{"compound": "C10H8CdN6Se2", "space_group": "P2_1/c", "method": "r2SCAN+rVV10 shifted to the HSE06 gap", "n_∞": 1.86, "ε_∞": 3.46, "refractive index n (λ = 589 nm)": 1.91, "birefringence Δn at long wavelengths": 0.379, "birefringence at a wavelength of 589 nm": 0.418, "Abbe no.": 22}
{"compound": "Cu2ZnSnS4", "space_group": "P-42c", "method": "HSE06 + spin-orbit coupling", "intrinsic carrier concentration at 900 K [cm⁻³]": 1.6e+16}
{"compound": "CrB-type ScSi", "space_group": "Cmcm", "system": "at 2 GPa", "method": "r2SCAN meta-GGA", "unit cell dimension a [Å]": 3.975, "lattice parameter b [Å]": 9.846, "unit-cell parameter c [Å]": 3.641, "crystallographic density D_x [g/cc]": 3.405, "avg. NN distance r_NN [Å]": 2.586, "shortest Sc nearest-neighbour distance [Å]": 2.756, "expt.": "ScSi (Cmcm): a = 3.988, b = 9.882, c = 3.659 Å (powder, experimental cell quoted from ICSD 42946, on the paper's own axes); ScSi (CrB type, Cmcm) at ambient pressure: density = 3.36 g/cm³"}
{"compound": "Ga2InAlCu2Ag2Se4Te4", "space_group": "C2", "system": "+2% biaxial strain in the (100) plane", "method": "HSE06 hybrid DFT", "calculated lowest direct bandgap [eV]": 1.139}